First-principles data

Formula & Space group & Case & Functional & Result & lab value \\
\hline
YAl$_3$N$_4$ & Cm, monoclinic & - & the RPA on the bulk modulus (on r²SCAN's orbitals) & bulk modulus K calculated within the RPA 163.9 GPa & - \\
ScAg$_3$Au$_{12}$ & P4/mmm, tetragonal & - & r2SCAN meta-GGA & calculated band-gap energy 0.00 eV & - \\
ordered Hf$_{0.75}$Zr$_{0.25}$As$_{0.5}$P$_{0.5}$ & P3m1, trigonal & - & r2SCAN meta-GGA & C11 217 GPa; C12 94.0 GPa; C13 102 GPa; C33 253 GPa; C44 130 GPa; C14 0.2 GPa & - \\
LaIrAl6 & P4/mmm & neutral Ir-on-La antisite, 32-atom cell & r2SCAN meta-GGA & near-Fermi-level density of states (DOS, window half-width ≈ 0.4 eV) 0.417 states/eV per atom & - \\
D019 Fe3Sn & P63/mmc & - & r²SCAN+DMFT at 600 K with a fixed double counting & relative DMFT spectral weight of the magnetic ions at the poorer gap edge (taken as 0 for no gap or a gap set by a wide band) 0.00 %; mean persistent Fe moment (DMFT) 1.80 μ_B & - \\
SrNb$_2$O$_6$ & P$\bar{3}$1m, trigonal & -0.8% equibiaxial strain in (0001) & vdW-DF2 & calculated smallest valence-to-conduction band gap at the same k-point 3.807 eV & unstrained SrNb2O6 (P21/c): band gap = 4.18 eV (powder, UV-vis diffuse reflectance absorption edge) \\
Y$_2$Ni$_3$AgSi$_4$ & P$\bar{4}$m2, tetragonal & - & r2SCAN meta-GGA & electric field gradient V$_{zz}$ at Y 3.05 ×10²¹ V/m²; η$_Q$(Y) 0.26; electric field gradient V$_{zz}$ at Ag -0.77 ×10²¹ V/m²; η$_Q$(Ag) 0.00 & - \\
Mg$_3$Cr$_2$O$_8$ & C222$_1$, orthorhombic & - & r²SCAN+U & net magnetization 0.15 μB per atom & - \\
YAuCuSi$_2$ & - & slab model of the (100) surface, ~10 Å thick, outermost Au replaced by Ag & DFT (PBEsol) & work function 4.24 eV & - \\
CsPbF$_3$(110)/GaBO$_3$(10$\bar{1}$4) & - & - & r²SCAN+rVV10 & work of separation W$_{sep}$ 0.94 J/m²; minimum atom–atom distance between film and substrate 1.91 Å; interfacial dipole -1.99 eV & - \\
ordered RuSn$_{0.5}$Si$_{0.5}$ & P4/mmm, tetragonal & - & r2SCAN meta-GGA & electric field gradient V$_{zz}$ at Si -0.63 ×10²¹ V/m²; η$_Q$(Si) 0.00 & - \\
FeOF & P4$_1$2$_1$2, tetragonal & - & r²SCAN+U & electric field gradient V$_{zz}$ at F -7.79 ×10²¹ V/m²; η$_Q$(F) 0.21 & - \\